First-principles data

LDA predicts that lithium bismuthate [R-3c] has a G_Hill of 60.59 GPa, a modulus of elasticity (Hill average) of 155.1 GPa, an elastic stiffness constant C11 of 206.9 GPa, an elastic stiffness constant C12 of 84.32 GPa and an elastic stiffness constant C13 of 81.89 GPa.
PET-OMAD-S (machine-learned potential) predicts that breithauptite (nickel antimonide) has a G_Hill of 53.09 GPa, a modulus of elasticity (Hill average) of 137.8 GPa, an elastic stiffness constant C11 of 174.6 GPa, an elastic stiffness constant C12 of 74.87 GPa, an elastic stiffness constant C13 of 87.90 GPa and an elastic stiffness constant C33 of 173.8 GPa.
PBE gives LuAlN2 [P4/mmm] a G_Hill of 155.3 GPa, a modulus of elasticity (Hill average) of 367.3 GPa, an elastic stiffness constant C11 of 412.5 GPa, an elastic stiffness constant C12 of 58.23 GPa and an elastic stiffness constant C13 of 105.6 GPa.
PET-MAD-S 1.6+D3(BJ) (machine-learned potential) predicts that B2NP [P-4m2] has a G_Hill of 206.1 GPa, a modulus of elasticity (Hill average) of 480.2 GPa, an elastic stiffness constant C11 of 480.7 GPa, an elastic stiffness constant C12 of 68.69 GPa, an elastic stiffness constant C13 of 138.6 GPa and an elastic stiffness constant C33 of 505.1 GPa.
PBEsol predicts that AlB3P4 [P-43m] has a G_Hill of 101.8 GPa, a modulus of elasticity (Hill average) of 244.5 GPa, a highest phonon frequency at q = 0 for the cell used in the calculation of 698.0 cm^-1, an enthalpy of mixing ΔH_mix from the F-43m end members BP and AlP of 258.6 meV per atom, a ν_VRH of 0.201 and a Vickers hardness HV from an empirical formula of 15.37 GPa.
PBEsol predicts that InBPSb [R3m] ((0001) biaxial strain, ε = -1.5%) has a G_Hill of 47.88 GPa, a modulus of elasticity (Hill average) of 120.9 GPa, an elastic stiffness constant C11 of 155.2 GPa, an elastic stiffness constant C12 of 48.75 GPa and an elastic stiffness constant C13 of 40.79 GPa.
PBE predicts that Na4ICl3 [Pm-3m] has a G_Hill of 11.96 GPa, a modulus of elasticity (Hill average) of 30.16 GPa, a highest phonon frequency at q = 0 for the cell used in the calculation of 227.7 cm^-1, an enthalpy of mixing ΔH_mix from the Fm-3m end members NaCl and NaI of 52.41 meV per atom, a ν_VRH of 0.261 and a vL (polycrystal) of 3.799 km/s.
EAM (force field) predicts that TiAgAl2 [P4/mmm] (remark: doubtful: it relaxed to a cell whose proportions differ from the given one's by over 8%) has a G_Hill of 22.23 GPa, a modulus of elasticity (Hill average) of 61.25 GPa, an elastic stiffness constant C11 of 108.8 GPa, an elastic stiffness constant C12 of 85.26 GPa, an elastic stiffness constant C13 of 70.96 GPa and an elastic stiffness constant C33 of 90.72 GPa.
PET-OMat-S (machine-learned potential) gives CoPt2Ni3 [C2/m] a G_Hill of 94.01 GPa, a modulus of elasticity (Hill average) of 244.9 GPa, a ν_VRH of 0.303, a vL (polycrystal) of 4.928 km/s, a transverse acoustic velocity vT in polycrystalline form of 2.622 km/s and a Debye temperature from elastic constants of 374.3 K.
PET-OMAD-S (machine-learned potential) gives zinc-blende cadmium sulfide [F-43m] a G_Hill of 16.64 GPa, a modulus of elasticity (Hill average) of 45.69 GPa, an elastic stiffness constant C11 of 72.29 GPa, an elastic stiffness constant C12 of 53.92 GPa, an elastic stiffness constant C44 of 24.76 GPa and a highest phonon frequency at q = 0 for the cell used in the calculation of 279.1 cm^-1. Measurements on CdS (P63mc) find a Young's modulus of 41 GPa (polycrystal, 298 K). Measurements on CdS (hexagonal, P63mc) find a shear modulus of 15 GPa (polycrystal, 293 K).
PET-OMAD-S (machine-learned potential) gives CuAu-ordered Ga2AsP [P-4m2] a G_Hill of 40.89 GPa, a modulus of elasticity (Hill average) of 103.0 GPa, a highest phonon frequency at q = 0 for the cell used in the calculation of 339.8 cm^-1, an enthalpy of mixing ΔH_mix from the F-43m end members GaAs and GaP of 6.064 meV per atom, a ν_VRH of 0.260 and a vL (polycrystal) of 5.141 km/s.
MACE-MPA-0 (machine-learned potential) predicts that TaW2N3 [P-62m] has a G_Hill of 175.7 GPa, a modulus of elasticity (Hill average) of 467.9 GPa, an elastic stiffness constant C11 of 716.3 GPa, an elastic stiffness constant C12 of 375.9 GPa, an elastic stiffness constant C13 of 290.8 GPa and an elastic stiffness constant C33 of 813.8 GPa.
PBEsol predicts that altaite (lead telluride) (pressure: 3 GPa) has a G_Hill of 31.06 GPa, a modulus of elasticity (Hill average) of 79.11 GPa, an elastic stiffness constant C11 of 163.1 GPa, an elastic stiffness constant C12 of 5.81 GPa and an elastic stiffness constant C44 of 14.73 GPa. In the lab, PbTe (Fm-3m) at ambient pressure shows a shear modulus of 21.1 GPa (300 K, from measured sound speeds, ultrasonic pulse-echo), a C11 of 107.2 GPa (single crystal, 298 K, adiabatic) and a C12 of 7.68 GPa (302 K, ultrasonic pulse-echo). In the lab, PbTe (cubic, Fm-3m) at ambient pressure shows a Young's modulus of 56 GPa (polycrystal, 293 K). In the lab, PbTe (rock salt, Fm-3m) at ambient pressure shows a C44 of 13 GPa (300 K).
PBEsol predicts that gallium arsenide ((001) biaxial strain, ε = +1.5%) has a G_Hill of 42.09 GPa, a modulus of elasticity (Hill average) of 103.8 GPa, a strain energy Es of 3.288 meV per atom, an avg. in-plane stress (+ = tension) of 1.661 GPa and a ν_VRH of 0.233. Experimentally, unstrained GaAs (F-43m) has a shear modulus of 46.6 GPa and a Poisson's ratio of 0.24. Experimentally, unstrained GaAs (zincblende, F-43m) has a Young's modulus of 120.4 GPa (isotropic polycrystal average).
RPBE predicts that hexagonal lanthanum chloride has a G_Hill of 13.71 GPa, a modulus of elasticity (Hill average) of 35.48 GPa, an elastic stiffness constant C11 of 39.41 GPa, an elastic stiffness constant C12 of 16.39 GPa and an elastic stiffness constant C13 of 25.05 GPa.
PBEsol predicts that potassium peroxide [P63/mmc] has a G_Hill of 16.25 GPa, a modulus of elasticity (Hill average) of 41.63 GPa, an elastic stiffness constant C11 of 72.48 GPa, an elastic stiffness constant C12 of 45.13 GPa and an elastic stiffness constant C13 of 15.04 GPa.
PET-OMAD-S (machine-learned potential) predicts that K2HCl [P4/mmm] has a G_Hill of 9.99 GPa, a modulus of elasticity (Hill average) of 24.80 GPa, a highest phonon frequency at q = 0 for the cell used in the calculation of 494.4 cm^-1, an enthalpy of mixing ΔH_mix from the Fm-3m end members KCl and KH of 27.83 meV per atom, a ν_VRH of 0.241 and a vL (polycrystal) of 4.145 km/s.
LDA predicts that defect chalcopyrite zinc aluminum selenide (at the lattice parameters of CdAl2Se4) has a G_Hill of 24.30 GPa, a modulus of elasticity (Hill average) of 58.88 GPa, an elastic stiffness constant C11 of 55.51 GPa, an elastic stiffness constant C12 of 18.67 GPa and an elastic stiffness constant C13 of 26.18 GPa.
PBEsol predicts that barium hexaboride [Pm-3m] has a G_Hill of 134.7 GPa, a modulus of elasticity (Hill average) of 312.1 GPa, an elastic stiffness constant C11 of 400.7 GPa, an elastic stiffness constant C12 of 27.92 GPa, an elastic stiffness constant C44 of 108.2 GPa and a ν_VRH of 0.158. In experiments on it, the Young's modulus is 385 GPa (298 K).
MACE-MPA-0 (machine-learned potential) gives WMoCSi [P3m1] a G_Hill of 86.06 GPa, a modulus of elasticity (Hill average) of 229.8 GPa, an elastic stiffness constant C11 of 344.7 GPa, an elastic stiffness constant C12 of 159.3 GPa, an elastic stiffness constant C13 of 187.1 GPa and an elastic stiffness constant C33 of 335.8 GPa.
MACE-MPA-0 (machine-learned potential) predicts that InGaAl2O6 [Cm] (remark: doubtful: it relaxed to a cell whose proportions differ from the given one's by over 8%) has a G_Hill of 53.99 GPa, a modulus of elasticity (Hill average) of 144.4 GPa, a highest phonon frequency at q = 0 for the cell used in the calculation of 777.4 cm^-1 and an enthalpy of mixing ΔH_mix from the C2/m end members GaAlO3 and InAlO3 of 47.73 meV per atom.
PET-OMAD-S (machine-learned potential) gives KNbO2 [P63/mmc] a G_Hill of 88.06 GPa, a modulus of elasticity (Hill average) of 219.1 GPa, an elastic stiffness constant C11 of 295.5 GPa, an elastic stiffness constant C12 of 105.1 GPa, an elastic stiffness constant C13 of 50.18 GPa and an elastic stiffness constant C33 of 286.2 GPa.
PBEsol gives barium hexafluorogermanate [R-3m] a G_Hill of 26.10 GPa, a modulus of elasticity (Hill average) of 68.14 GPa, an elastic stiffness constant C11 of 95.96 GPa, an elastic stiffness constant C12 of 42.72 GPa and an elastic stiffness constant C13 of 31.04 GPa.
MACE-MPA-0 (machine-learned potential) predicts that YScN2 [P3m1] (remark: doubtful) has a G_Hill of 54.09 GPa, a modulus of elasticity (Hill average) of 143.1 GPa, a ν_VRH of 0.323, a vL (polycrystal) of 6.887 km/s, a transverse acoustic velocity vT in polycrystalline form of 3.525 km/s and a Debye temperature from elastic constants of 472.1 K.
PBE gives rock-salt lithium chloride [Fm-3m] a G_Hill of 20.39 GPa, a modulus of elasticity (Hill average) of 50.40 GPa, an elastic stiffness constant C11 of 51.93 GPa, an elastic stiffness constant C12 of 21.77 GPa, an elastic stiffness constant C44 of 24.95 GPa and a ν_VRH of 0.236. Experiment gives it a shear modulus of 20.04 GPa (rock salt, 300 K, Hill average of measured single-crystal constants, ultrasonic pulse), a Young's modulus of 47.97 GPa (NaCl structure, polycrystal, 298 K, Voigt-Reuss-Hill average of single-crystal constants, from single-crystal elastic constants), a C11 of 49.4 GPa (300 K), a C12 of 23.1 GPa (single crystal, 295 K), a C44 of 24.6 GPa (rock-salt, single crystal, 298 K) and a Poisson's ratio of 0.217 (rock salt, 300 K, Hill average of measured single-crystal constants, ultrasonic pulse).
PET-OMAD-S (machine-learned potential) predicts that LiZn3 [P63/mmc] has a G_Hill of 35.20 GPa, a modulus of elasticity (Hill average) of 89.61 GPa, an elastic stiffness constant C11 of 104.0 GPa, an elastic stiffness constant C12 of 59.45 GPa, an elastic stiffness constant C13 of 31.39 GPa and an elastic stiffness constant C33 of 139.8 GPa.
PBE gives alpha-cesium chloride a G_Hill of 7.45 GPa, a modulus of elasticity (Hill average) of 19.08 GPa, an elastic stiffness constant C11 of 32.45 GPa, an elastic stiffness constant C12 of 5.45 GPa and an elastic stiffness constant C44 of 4.90 GPa. In experiments on it, the shear modulus is 10 GPa, the Young's modulus is 25 GPa (cubic, polycrystal, 293 K), the C11 is 36.4 GPa (cubic, 298 K), the C12 is 9.2 GPa (single crystal, 293 K, ultrasonic) and the C44 is 8 GPa (CsCl structure, single crystal, 298 K, adiabatic, ultrasonic).
LDA gives cubic boron arsenide a G_Hill of 132.1 GPa, a modulus of elasticity (Hill average) of 305.0 GPa, an elastic stiffness constant C11 of 287.2 GPa, an elastic stiffness constant C12 of 76.94 GPa, an elastic stiffness constant C44 of 153.9 GPa and a highest phonon frequency at q = 0 for the cell used in the calculation of 739.3 cm^-1. Measurements on it find a shear modulus of 128 GPa (cubic), a Young's modulus of 388 GPa (cubic, single crystal), a C11 of 291 GPa (single crystal, 295 K, picosecond interferometry), a C12 of 79.5 GPa (zinc blende, single crystal, from C11 and literature bulk modulus) and a C44 of 173 GPa (single crystal, 295 K, picosecond interferometry).
PET-OMAD-S (machine-learned potential) predicts that CdPbSnSe3 [P3m1] has a G_Hill of 23.02 GPa, a modulus of elasticity (Hill average) of 60.61 GPa, an elastic stiffness constant C11 of 81.95 GPa, an elastic stiffness constant C12 of 39.37 GPa, an elastic stiffness constant C13 of 43.15 GPa and an elastic stiffness constant C33 of 79.97 GPa.
PET-OMAD-S (machine-learned potential) predicts that Nb2TaC3 [P-3m1] has a G_Hill of 140.6 GPa, a modulus of elasticity (Hill average) of 361.6 GPa, an elastic stiffness constant C11 of 462.0 GPa, an elastic stiffness constant C12 of 173.0 GPa, an elastic stiffness constant C13 of 211.7 GPa and an elastic stiffness constant C33 of 416.5 GPa.